First-principles data

ZrTa<sub>5</sub>Si<sub>4</sub> (zirconium tantalum silicide) in P4/m, no. 83 | PBEsol | volume 16 Å³ per atom
LiTlCl<sub>2</sub> (lithium thallium chloride) in Cmcm, no. 63, +3% isotropic strain within the (010) plane | r2SCAN | volume 26 Å³ per atom
LiHg2BSe4 in I-4, -3% biaxial strain in the (001) plane | r2SCAN | volume 22 Å³ per atom
GaO in Amm2 | r2SCAN | volume 17 Å³ per atom
Hf<sub>2</sub>ZrPd<sub>4</sub>As<sub>4</sub> (hafnium zirconium palladium arsenide) in I-42m, no. 121 | HSE06 | volume 20 Å³ per atom
C<sub>4</sub>H<sub>12</sub>Br<sub>4</sub>FeP in F-43m, no. 216 | HSE06+D3 | volume 16 Å³ per atom
Pr<sub>2</sub>NBi in P4/nmm, no. 129 | MACE-MPA-0 (machine-learned potential) | volume 27 Å³ per atom
Cs<sub>2</sub>Cu(CO<sub>3</sub>)<sub>2</sub> in Fdd2, no. 43 | r²SCAN+U | volume 17 Å³ per atom
spinel ZnGa<sub>2</sub>O<sub>4</sub> in Fd-3m, no. 227 | r2SCAN | volume 10 Å³ per atom
LiAcFeH<sub>6</sub> (lithium actinium iron hydride) in P3m1, no. 156, -1% uniaxial strain parallel to [0001] | HSE06 | volume 10 Å³ per atom
Zr<sub>3</sub>Co<sub>3</sub>Zn<sub>2</sub>Hg intermetallic in Amm2, no. 38 | r2SCAN (remark: doubtful) | volume 16 Å³ per atom
V<sub>2</sub>Sn intermetallic in I4/mmm, no. 139, +2% isotropic strain within the (100) plane | PBEsol | volume 16 Å³ per atom
Ca<sub>4</sub>Mg<sub>4</sub>SiGe<sub>3</sub> in I4mm, no. 107 | SevenNet-0 (machine-learned potential) | volume 24 Å³ per atom
CuBeSe2 in I-42d, +1% uniaxial strain along [110] | r2SCAN | volume 19 Å³ per atom
NbF5 in C2/m | r²SCAN+D3 | volume 14 Å³ per atom; vs observed: volume 14.72 Å³/atom (diffraction)
BaGa<sub>2</sub>HfO<sub>6</sub> (barium gallium hafnium oxide) in P4/mmm, no. 123 | MACE-MPA-0 (machine-learned potential) | volume 12 Å³ per atom
LiNaAlGaS4 in I-4 | PBE0 | volume 22 Å³ per atom
Ti<sub>2</sub>PdIn intermetallic in P2<sub>1</sub>/m, no. 11 | r2SCAN | volume 17 Å³ per atom
Ti<sub>5</sub>Se<sub>4</sub> (titanium selenide) in I4/m, no. 87, at 2.5 GPa | PBEsol | volume 17 Å³ per atom
SmCrTeO6 in P-31c | r²SCAN+U | volume 13 Å³ per atom
Co2P-type MnFeP | r2SCAN | volume 12 Å³ per atom
K<sub>3</sub>Sr(PO<sub>4</sub>)<sub>2</sub> in C2/m, no. 12 | r2SCAN | volume 16 Å³ per atom
W7Ge3 in P4/nmm | r2SCAN | volume 15 Å³ per atom
Ti<sub>2</sub>Pt<sub>3</sub>Rh<sub>3</sub> intermetallic in R-3m, no. 166 | PBEsol | volume 14 Å³ per atom
CV<sub>2</sub> in P-3m1, no. 164, +2% uniaxial strain parallel to [0001] | GFN1-xTB (tight binding) | volume 11 Å³ per atom; vs observed: unstrained CV2 (Pbcn): volume 10.99 Å³/atom (diffraction)
PbGe<sub>3</sub>S<sub>2</sub>Te<sub>2</sub> in R-3m, no. 166 | PBEsol | volume 24 Å³ per atom
NbIr3 in Pm-3m, +1.5% biaxial strain in the (001) plane | HSE06 | volume 15 Å³ per atom; vs observed: unstrained NbIr3 (Pm-3m): volume 14.72 Å³/atom (diffraction)
InSbSSe<sub>2</sub> in P3m1, no. 156 | r²SCAN+D3(BJ) | volume 25 Å³ per atom
Bi<sub>2</sub>CoSnO<sub>6</sub> (bismuth cobalt tin oxide) in P2<sub>1</sub>/c, no. 14 | r²SCAN+U | volume 13 Å³ per atom
Ca<sub>2</sub>MgPt<sub>2</sub> intermetallic in C2/c, no. 15 | r2SCAN | volume 22 Å³ per atom
Zr2TiPd4Sb4 in I-42m | r2SCAN | volume 22 Å³ per atom
Ti<sub>4</sub>CoNi<sub>3</sub> intermetallic in P-1, no. 2, P-1 ordering, 38% unlike pairs | r²SCAN+rVV10 | volume 13 Å³ per atom